Simulation summary

DFT-PBEsol run on NiAs-type CuSn [P6₃/mmc], under 6 GPa finished: minimum optical phonon frequency ω_min at the Γ point (imaginary modes negative) = 131.5 cm^-1, phonon contribution to the basal-plane electrical resistivity at 300 K = 4.334 μΩ·cm, e-ph resistivity at 300 K (I ∥ c) = 5.700 μΩ·cm, total EPC strength λ = 0.282, electronic MFP λe (T = 300 K) = 19.94 nm
DFT-PBEsol run on Mg₂N₂Sr [P3̄m1], -1.6% strain applied along the [112̄0] axis finished: computed E_gap = 1.80 eV
WC run on cubic rubidium selenide, (001) biaxial strain, ε = -2.25% finished: computed lowest direct bandgap = 2.257 eV
DFT-r2SCAN run on L12 Mn₃Rh [Pm3̄m] finished: spin polarisation P of the electric current = -49 %, minimum plasma frequency over all directions = 3.83 eV, ωp (maximum over directions) = 3.83 eV, ρ × λ = 16.8 10⁻¹⁶ Ω m², best-axis resistivity scaling figure of merit ρ0 × λ = 16.8 10⁻¹⁶ Ω m², resistivity–mean free path product along the least favorable axis = 16.8 10⁻¹⁶ Ω m²
r²SCAN+rVV10 run on PbTaSe2 [P-6m2] finished: mass density = 9.41 g/cm3, decomposition energy (negative if stable) = -29 meV atom⁻¹, E_coh per atom = 4.98 eV per atom, N(EF) = 0.43 per eV per atom
r²SCAN+rVV10 with independent particles and HSE06's gap, where absorption reaches 1 per μm run on NbRbS₃ [Cmc2₁], gap: HSE06, wavelength: 780, thickness: 500 finished: threshold energy hν for an absorption coefficient of 1 per micron = 1.79 eV
r²SCAN+rVV10 run on SrB2C2 [P4/mbm] finished: mass density = 3.75 g/cm3, E_coh per atom = 6.37 eV per atom, N(EF) = 0.088 per eV per atom
DFT-HSE06 run on C₄La₂O₆ [C2/m] finished: computed E_gap = 4.08 eV
PBEsol+DMFT at 600 K run on manganese trifluoride [I4/mcm], double counting: following, kelvin: 600 finished: minimum of the magnetic-ion character at the VBM and at the CBM (DMFT, 0 if gapless or if the gap is set by a wide band) = 79 %
DFT-r2SCAN run on L10 CoPd finished: mass density = 10.46 g/cm3, E_coh per atom = 4.35 eV per atom, N(EF) = 0.71 per eV per atom
r²SCAN+U run on FeMg₆O₈ [Fm3̄m] finished: mean atomic volume = 9.7 Å^3/atom
DFT-PBEsol run on RhScZnZr [F4̄3m] finished: ΔHf = -0.56 eV per atom
DFT-r2SCAN run on BaCaSr₂ [Fm3̄m] finished: magnetization M = 0.00 μB per atom
DFT-PBEsol run on CInTi₂ MAX phase, (0001) biaxial strain, ε = +1% finished: ρ(300 K) = 12.0 μΩ·cm; vs measured: unstrained CInTi2 (P63/mmc): resistivity = 20 μΩ cm (polycrystal, 295 K)
PBE+D3(BJ) run on HfSSe [P3m1], 2D form, 4-layer stack finished: energy of cleavage = 0.44 J/m^2
PET-OMAD-S (machine-learned potential) run on calcium acetylide [I4/mmm], (100) biaxial strain, ε = +1.6% finished: minimum optical phonon frequency ω_min at the Γ point (imaginary modes negative) = 218.8 cm^-1